Simulation summary

1. cubic Li3In (Fm-3m, No. 225): a learned potential, quasi-harmonic to first order, on a structure that the potential relaxed and DFT didn't orientationally averaged coefficient of linear thermal expansion α at 300 K from a machine-learned interatomic potential 31.8 10⁻⁶/K, thermodynamic Grüneisen parameter at 300 K computed with a machine-learned interatomic potential 1.13, α_V K_T (300 K, ML potential) 2.29 MPa/K, a-axis CTE at 300 K (MLIP) 31.8 10⁻⁶/K, linear thermal expansion coefficient along the b axis at 300 K from a machine-learned potential 31.8 10⁻⁶/K, coefficient of linear thermal expansion parallel to c at 300 K (machine learning force field) 31.8 10⁻⁶/K
2. orthorhombic Ni2MnO4 (Cmmm, No. 65): PET-OMat, quasi-harmonic to first order, on a structure that the potential relaxed and DFT didn't orientationally averaged coefficient of linear thermal expansion α at 300 K from a machine-learned interatomic potential 9.9 10⁻⁶/K, average linear CTE (300–1000 K, MLIP) 11.6 10⁻⁶/K, a-axis CTE at 300 K (MLIP) 10.1 10⁻⁶/K, linear thermal expansion coefficient along the b axis at 300 K from a machine-learned potential 10.6 10⁻⁶/K
3. cubic La5Pt3Al2 (I213, No. 199): a learned potential, quasi-harmonic to first order, on a structure that the potential relaxed and DFT didn't orientationally averaged coefficient of linear thermal expansion α at 300 K from a machine-learned interatomic potential 10.1 10⁻⁶/K, average linear CTE (300–1000 K, MLIP) 10.4 10⁻⁶/K, thermodynamic Grüneisen parameter at 300 K computed with a machine-learned interatomic potential 1.46, α_V K_T (300 K, ML potential) 2.28 MPa/K, a-axis CTE at 300 K (MLIP) 10.1 10⁻⁶/K, linear thermal expansion coefficient along the b axis at 300 K from a machine-learned potential 10.1 10⁻⁶/K
4. rhombohedral NiF3 (R-3, No. 148): a learned potential, quasi-harmonic to first order, on a structure that the potential relaxed and DFT didn't orientationally averaged coefficient of linear thermal expansion α at 300 K from a machine-learned interatomic potential 17.1 10⁻⁶/K, thermodynamic Grüneisen parameter at 300 K computed with a machine-learned interatomic potential 0.87, α_V K_T (300 K, ML potential) 2.67 MPa/K, a-axis CTE at 300 K (MLIP) 22.4 10⁻⁶/K, linear thermal expansion coefficient along the b axis at 300 K from a machine-learned potential 22.4 10⁻⁶/K, coefficient of linear thermal expansion parallel to c at 300 K (machine learning force field) 6.6 10⁻⁶/K
5. cubic Zn3V2O8 (P4332, No. 212): a learned potential, quasi-harmonic to first order, on a structure that the potential relaxed and DFT didn't orientationally averaged coefficient of linear thermal expansion α at 300 K from a machine-learned interatomic potential 8.6 10⁻⁶/K, average linear CTE (300–1000 K, MLIP) 10.1 10⁻⁶/K, thermodynamic Grüneisen parameter at 300 K computed with a machine-learned interatomic potential 1.12, α_V K_T (300 K, ML potential) 3.13 MPa/K, a-axis CTE at 300 K (MLIP) 8.6 10⁻⁶/K, linear thermal expansion coefficient along the b axis at 300 K from a machine-learned potential 8.6 10⁻⁶/K [experiment: Zn3V2O8 (Cmce): linear thermal expansion coefficient 18.1 10⁻⁶/K (298 to 873 K, mean coefficient)]
6. Sm2GeMoO8 (I-4m2): a learned potential, quasi-harmonic to first order, on a structure that the potential relaxed and DFT didn't orientationally averaged coefficient of linear thermal expansion α at 300 K from a machine-learned interatomic potential 1.7 10⁻⁶/K, average linear CTE (300–1000 K, MLIP) 2.5 10⁻⁶/K, thermodynamic Grüneisen parameter at 300 K computed with a machine-learned interatomic potential 0.29, α_V K_T (300 K, ML potential) 0.65 MPa/K, a-axis CTE at 300 K (MLIP) -1.3 10⁻⁶/K, linear thermal expansion coefficient along the b axis at 300 K from a machine-learned potential -1.3 10⁻⁶/K
7. trigonal ErAlMoO6 (P312, No. 149): PET-OMat, quasi-harmonic to first order, on a structure that the potential relaxed and DFT didn't orientationally averaged coefficient of linear thermal expansion α at 300 K from a machine-learned interatomic potential 5.7 10⁻⁶/K, average linear CTE (300–1000 K, MLIP) 7.0 10⁻⁶/K, thermodynamic Grüneisen parameter at 300 K computed with a machine-learned interatomic potential 0.98, α_V K_T (300 K, ML potential) 2.55 MPa/K, a-axis CTE at 300 K (MLIP) 5.9 10⁻⁶/K, linear thermal expansion coefficient along the b axis at 300 K from a machine-learned potential 5.9 10⁻⁶/K
8. tetragonal NbV2P (P42/mmc, No. 131): a learned potential, quasi-harmonic to first order, on a structure that the potential relaxed and DFT didn't orientationally averaged coefficient of linear thermal expansion α at 300 K from a machine-learned interatomic potential 8.2 10⁻⁶/K, average linear CTE (300–1000 K, MLIP) 8.9 10⁻⁶/K, thermodynamic Grüneisen parameter at 300 K computed with a machine-learned interatomic potential 1.75, α_V K_T (300 K, ML potential) 4.77 MPa/K, a-axis CTE at 300 K (MLIP) 6.1 10⁻⁶/K, linear thermal expansion coefficient along the b axis at 300 K from a machine-learned potential 6.1 10⁻⁶/K
9. orthorhombic LaPdSn (Imm2, No. 44): a learned potential, quasi-harmonic to first order, on a structure that the potential relaxed and DFT didn't orientationally averaged coefficient of linear thermal expansion α at 300 K from a machine-learned interatomic potential 11.3 10⁻⁶/K, average linear CTE (300–1000 K, MLIP) 11.5 10⁻⁶/K, thermodynamic Grüneisen parameter at 300 K computed with a machine-learned interatomic potential 1.71, α_V K_T (300 K, ML potential) 2.88 MPa/K, a-axis CTE at 300 K (MLIP) 10.9 10⁻⁶/K, linear thermal expansion coefficient along the b axis at 300 K from a machine-learned potential 13.9 10⁻⁶/K
10. tetragonal Mg2Ir5BeB2 (P4/mbm, No. 127): a learned potential, quasi-harmonic to first order, on a structure that the potential relaxed and DFT didn't orientationally averaged coefficient of linear thermal expansion α at 300 K from a machine-learned interatomic potential 7.8 10⁻⁶/K, average linear CTE (300–1000 K, MLIP) 8.7 10⁻⁶/K, thermodynamic Grüneisen parameter at 300 K computed with a machine-learned interatomic potential 1.89, α_V K_T (300 K, ML potential) 5.48 MPa/K, a-axis CTE at 300 K (MLIP) 7.9 10⁻⁶/K, linear thermal expansion coefficient along the b axis at 300 K from a machine-learned potential 7.9 10⁻⁶/K
11. tetragonal Cu4AsP (P4/mmm, No. 123): a learned potential, quasi-harmonic to first order, on a structure that the potential relaxed and DFT didn't orientationally averaged coefficient of linear thermal expansion α at 300 K from a machine-learned interatomic potential 14.8 10⁻⁶/K, average linear CTE (300–1000 K, MLIP) 15.5 10⁻⁶/K, thermodynamic Grüneisen parameter at 300 K computed with a machine-learned interatomic potential 1.91, α_V K_T (300 K, ML potential) 5.18 MPa/K, a-axis CTE at 300 K (MLIP) 17.7 10⁻⁶/K, linear thermal expansion coefficient along the b axis at 300 K from a machine-learned potential 17.7 10⁻⁶/K
12. PrPd2Hg4In3 (I4/mmm): a learned potential, quasi-harmonic to first order, on a structure that the potential relaxed and DFT didn't orientationally averaged coefficient of linear thermal expansion α at 300 K from a machine-learned interatomic potential 15.0 10⁻⁶/K, average linear CTE (300–1000 K, MLIP) 15.3 10⁻⁶/K, thermodynamic Grüneisen parameter at 300 K computed with a machine-learned interatomic potential 1.98, α_V K_T (300 K, ML potential) 3.59 MPa/K, a-axis CTE at 300 K (MLIP) 16.9 10⁻⁶/K, linear thermal expansion coefficient along the b axis at 300 K from a machine-learned potential 16.9 10⁻⁶/K
13. rhombohedral CdCN2 (R-3m, No. 166): PET-MAD, quasi-harmonic to first order (on a structure that the potential relaxed and DFT didn't) orientationally averaged coefficient of linear thermal expansion α at 300 K from a machine-learned interatomic potential 10.3 10⁻⁶/K, average linear CTE (300–1000 K, MLIP) 11.3 10⁻⁶/K, a-axis CTE at 300 K (MLIP) 10.1 10⁻⁶/K, linear thermal expansion coefficient along the b axis at 300 K from a machine-learned potential 10.1 10⁻⁶/K, coefficient of linear thermal expansion parallel to c at 300 K (machine learning force field) 10.7 10⁻⁶/K
14. cubic Ca4Pd7Ge6 (Im-3m, No. 229): a learned potential, quasi-harmonic to first order, on a structure that the potential relaxed and DFT didn't orientationally averaged coefficient of linear thermal expansion α at 300 K from a machine-learned interatomic potential 16.3 10⁻⁶/K, average linear CTE (300–1000 K, MLIP) 16.8 10⁻⁶/K, thermodynamic Grüneisen parameter at 300 K computed with a machine-learned interatomic potential 1.97, α_V K_T (300 K, ML potential) 4.31 MPa/K, a-axis CTE at 300 K (MLIP) 16.3 10⁻⁶/K, linear thermal expansion coefficient along the b axis at 300 K from a machine-learned potential 16.3 10⁻⁶/K
15. tetragonal Sm2AlGe2 (P4/mbm, No. 127): a learned potential, quasi-harmonic to first order, on a structure that the potential relaxed and DFT didn't orientationally averaged coefficient of linear thermal expansion α at 300 K from a machine-learned interatomic potential 14.5 10⁻⁶/K, thermodynamic Grüneisen parameter at 300 K computed with a machine-learned interatomic potential 1.78, α_V K_T (300 K, ML potential) 3.23 MPa/K, a-axis CTE at 300 K (MLIP) 20.1 10⁻⁶/K, linear thermal expansion coefficient along the b axis at 300 K from a machine-learned potential 20.1 10⁻⁶/K, coefficient of linear thermal expansion parallel to c at 300 K (machine learning force field) 3.1 10⁻⁶/K
16. tetragonal AcOsPO (P4/nmm, No. 129): PET-MAD, quasi-harmonic to first order (on a structure that the potential relaxed and DFT didn't) orientationally averaged coefficient of linear thermal expansion α at 300 K from a machine-learned interatomic potential 10.0 10⁻⁶/K, average linear CTE (300–1000 K, MLIP) 10.7 10⁻⁶/K, thermodynamic Grüneisen parameter at 300 K computed with a machine-learned interatomic potential 1.34, a-axis CTE at 300 K (MLIP) 14.5 10⁻⁶/K, linear thermal expansion coefficient along the b axis at 300 K from a machine-learned potential 14.5 10⁻⁶/K, coefficient of linear thermal expansion parallel to c at 300 K (machine learning force field) 1.1 10⁻⁶/K
17. tetragonal KCuIn2S4 (I-4m2, No. 119): PET-MAD, quasi-harmonic to first order, on a structure that the potential relaxed and DFT didn't orientationally averaged coefficient of linear thermal expansion α at 300 K from a machine-learned interatomic potential 13.3 10⁻⁶/K, average linear CTE (300–1000 K, MLIP) 14.1 10⁻⁶/K, thermodynamic Grüneisen parameter at 300 K computed with a machine-learned interatomic potential 1.13, α_V K_T (300 K, ML potential) 1.82 MPa/K, a-axis CTE at 300 K (MLIP) 13.7 10⁻⁶/K, linear thermal expansion coefficient along the b axis at 300 K from a machine-learned potential 13.7 10⁻⁶/K
18. T2-W5SiB2: a learned potential, quasi-harmonic to first order, on a structure that the potential relaxed and DFT didn't orientationally averaged coefficient of linear thermal expansion α at 300 K from a machine-learned interatomic potential 6.0 10⁻⁶/K, average linear CTE (300–1000 K, MLIP) 6.6 10⁻⁶/K, thermodynamic Grüneisen parameter at 300 K computed with a machine-learned interatomic potential 1.99, α_V K_T (300 K, ML potential) 5.49 MPa/K, a-axis CTE at 300 K (MLIP) 4.9 10⁻⁶/K, linear thermal expansion coefficient along the b axis at 300 K from a machine-learned potential 4.9 10⁻⁶/K
19. hexagonal CaAuAs (P-62m, No. 189): PET-OMAD, quasi-harmonic to first order (on a structure that the potential relaxed and DFT didn't) orientationally averaged coefficient of linear thermal expansion α at 300 K from a machine-learned interatomic potential 22.3 10⁻⁶/K, thermodynamic Grüneisen parameter at 300 K computed with a machine-learned interatomic potential 2.78, a-axis CTE at 300 K (MLIP) 21.0 10⁻⁶/K, linear thermal expansion coefficient along the b axis at 300 K from a machine-learned potential 21.0 10⁻⁶/K, coefficient of linear thermal expansion parallel to c at 300 K (machine learning force field) 24.7 10⁻⁶/K
20. half-Heusler ZrIrAs: PET-OMAD, quasi-harmonic to first order (on a structure that the potential relaxed and DFT didn't) orientationally averaged coefficient of linear thermal expansion α at 300 K from a machine-learned interatomic potential 7.8 10⁻⁶/K, average linear CTE (300–1000 K, MLIP) 8.1 10⁻⁶/K, thermodynamic Grüneisen parameter at 300 K computed with a machine-learned interatomic potential 1.83, a-axis CTE at 300 K (MLIP) 7.8 10⁻⁶/K, linear thermal expansion coefficient along the b axis at 300 K from a machine-learned potential 7.8 10⁻⁶/K, coefficient of linear thermal expansion parallel to c at 300 K (machine learning force field) 7.8 10⁻⁶/K
21. Nb5B3C (Cmcm): a learned potential, quasi-harmonic to first order, on a structure that the potential relaxed and DFT didn't orientationally averaged coefficient of linear thermal expansion α at 300 K from a machine-learned interatomic potential 5.1 10⁻⁶/K, average linear CTE (300–1000 K, MLIP) 6.2 10⁻⁶/K, thermodynamic Grüneisen parameter at 300 K computed with a machine-learned interatomic potential 1.54, α_V K_T (300 K, ML potential) 3.94 MPa/K, a-axis CTE at 300 K (MLIP) 3.9 10⁻⁶/K, linear thermal expansion coefficient along the b axis at 300 K from a machine-learned potential 8.4 10⁻⁶/K
22. LaPt3P (P4/nmm): a learned potential, quasi-harmonic to first order, on a structure that the potential relaxed and DFT didn't orientationally averaged coefficient of linear thermal expansion α at 300 K from a machine-learned interatomic potential 10.2 10⁻⁶/K, average linear CTE (300–1000 K, MLIP) 10.6 10⁻⁶/K, thermodynamic Grüneisen parameter at 300 K computed with a machine-learned interatomic potential 2.44, α_V K_T (300 K, ML potential) 5.29 MPa/K, a-axis CTE at 300 K (MLIP) 16.0 10⁻⁶/K, linear thermal expansion coefficient along the b axis at 300 K from a machine-learned potential 16.0 10⁻⁶/K
23. PbSb2O6-type SrSb2O6 (P-31m, No. 162): PET-OMAD, quasi-harmonic to first order (on a structure that the potential relaxed and DFT didn't) orientationally averaged coefficient of linear thermal expansion α at 300 K from a machine-learned interatomic potential 4.3 10⁻⁶/K, average linear CTE (300–1000 K, MLIP) 5.6 10⁻⁶/K, thermodynamic Grüneisen parameter at 300 K computed with a machine-learned interatomic potential 0.47, a-axis CTE at 300 K (MLIP) 4.6 10⁻⁶/K, linear thermal expansion coefficient along the b axis at 300 K from a machine-learned potential 4.6 10⁻⁶/K, coefficient of linear thermal expansion parallel to c at 300 K (machine learning force field) 3.6 10⁻⁶/K
24. orthorhombic MoB2O6 (Pmn21, No. 31): PET-MAD, quasi-harmonic to first order (on a structure that the potential relaxed and DFT didn't) orientationally averaged coefficient of linear thermal expansion α at 300 K from a machine-learned interatomic potential 33.7 10⁻⁶/K, a-axis CTE at 300 K (MLIP) 72.5 10⁻⁶/K, linear thermal expansion coefficient along the b axis at 300 K from a machine-learned potential 7.9 10⁻⁶/K, coefficient of linear thermal expansion parallel to c at 300 K (machine learning force field) 20.7 10⁻⁶/K
25. LiFe2Co2P12 (C2/m): a learned potential, quasi-harmonic to first order, on a structure that the potential relaxed and DFT didn't orientationally averaged coefficient of linear thermal expansion α at 300 K from a machine-learned interatomic potential 8.0 10⁻⁶/K, average linear CTE (300–1000 K, MLIP) 9.1 10⁻⁶/K, thermodynamic Grüneisen parameter at 300 K computed with a machine-learned interatomic potential 1.43, α_V K_T (300 K, ML potential) 3.59 MPa/K
26. cubic BaAu4Ge12 (Im-3, No. 204): a learned potential, quasi-harmonic to first order, on a structure that the potential relaxed and DFT didn't orientationally averaged coefficient of linear thermal expansion α at 300 K from a machine-learned interatomic potential 10.8 10⁻⁶/K, average linear CTE (300–1000 K, MLIP) 11.2 10⁻⁶/K, thermodynamic Grüneisen parameter at 300 K computed with a machine-learned interatomic potential 1.58, α_V K_T (300 K, ML potential) 3.12 MPa/K, a-axis CTE at 300 K (MLIP) 10.8 10⁻⁶/K, linear thermal expansion coefficient along the b axis at 300 K from a machine-learned potential 10.8 10⁻⁶/K
27. tetragonal LiZn2FeO4 (I4/mmm, No. 139): a learned potential, quasi-harmonic to first order, on a structure that the potential relaxed and DFT didn't orientationally averaged coefficient of linear thermal expansion α at 300 K from a machine-learned interatomic potential 13.8 10⁻⁶/K, thermodynamic Grüneisen parameter at 300 K computed with a machine-learned interatomic potential 1.93, α_V K_T (300 K, ML potential) 6.91 MPa/K, a-axis CTE at 300 K (MLIP) 8.9 10⁻⁶/K, linear thermal expansion coefficient along the b axis at 300 K from a machine-learned potential 8.9 10⁻⁶/K, coefficient of linear thermal expansion parallel to c at 300 K (machine learning force field) 23.6 10⁻⁶/K
28. rhombohedral LaCuO2 (R-3m, No. 166): PET-MAD, quasi-harmonic to first order (on a structure that the potential relaxed and DFT didn't) orientationally averaged coefficient of linear thermal expansion α at 300 K from a machine-learned interatomic potential 4.0 10⁻⁶/K, average linear CTE (300–1000 K, MLIP) 5.0 10⁻⁶/K, thermodynamic Grüneisen parameter at 300 K computed with a machine-learned interatomic potential 0.63, a-axis CTE at 300 K (MLIP) 5.7 10⁻⁶/K, linear thermal expansion coefficient along the b axis at 300 K from a machine-learned potential 5.7 10⁻⁶/K, coefficient of linear thermal expansion parallel to c at 300 K (machine learning force field) 0.6 10⁻⁶/K
29. orthorhombic K3ScB2O6 (Pnnm, No. 58): a learned potential, quasi-harmonic to first order, on a structure that the potential relaxed and DFT didn't orientationally averaged coefficient of linear thermal expansion α at 300 K from a machine-learned interatomic potential 8.4 10⁻⁶/K, thermodynamic Grüneisen parameter at 300 K computed with a machine-learned interatomic potential 0.94, α_V K_T (300 K, ML potential) 2.05 MPa/K, a-axis CTE at 300 K (MLIP) -0.6 10⁻⁶/K, linear thermal expansion coefficient along the b axis at 300 K from a machine-learned potential 24.1 10⁻⁶/K, coefficient of linear thermal expansion parallel to c at 300 K (machine learning force field) 1.8 10⁻⁶/K
30. orthorhombic CaOsGeSi (Cmcm, No. 63): PET-OMAD, quasi-harmonic to first order (on a structure that the potential relaxed and DFT didn't) orientationally averaged coefficient of linear thermal expansion α at 300 K from a machine-learned interatomic potential 11.7 10⁻⁶/K, thermodynamic Grüneisen parameter at 300 K computed with a machine-learned interatomic potential 1.59, a-axis CTE at 300 K (MLIP) 19.4 10⁻⁶/K, linear thermal expansion coefficient along the b axis at 300 K from a machine-learned potential 16.5 10⁻⁶/K, coefficient of linear thermal expansion parallel to c at 300 K (machine learning force field) -0.8 10⁻⁶/K
31. K4CaMg3F12 (Im-3m): a learned potential, quasi-harmonic to first order, on a structure that the potential relaxed and DFT didn't orientationally averaged coefficient of linear thermal expansion α at 300 K from a machine-learned interatomic potential 16.7 10⁻⁶/K, average linear CTE (300–1000 K, MLIP) 18.6 10⁻⁶/K, thermodynamic Grüneisen parameter at 300 K computed with a machine-learned interatomic potential 1.32, α_V K_T (300 K, ML potential) 3.50 MPa/K, a-axis CTE at 300 K (MLIP) 16.7 10⁻⁶/K, linear thermal expansion coefficient along the b axis at 300 K from a machine-learned potential 16.7 10⁻⁶/K
32. cubic BaRh4Bi12 (Im-3, No. 204): a learned potential, quasi-harmonic to first order, on a structure that the potential relaxed and DFT didn't orientationally averaged coefficient of linear thermal expansion α at 300 K from a machine-learned interatomic potential 10.3 10⁻⁶/K, average linear CTE (300–1000 K, MLIP) 10.5 10⁻⁶/K, thermodynamic Grüneisen parameter at 300 K computed with a machine-learned interatomic potential 1.56, α_V K_T (300 K, ML potential) 2.34 MPa/K, a-axis CTE at 300 K (MLIP) 10.3 10⁻⁶/K, linear thermal expansion coefficient along the b axis at 300 K from a machine-learned potential 10.3 10⁻⁶/K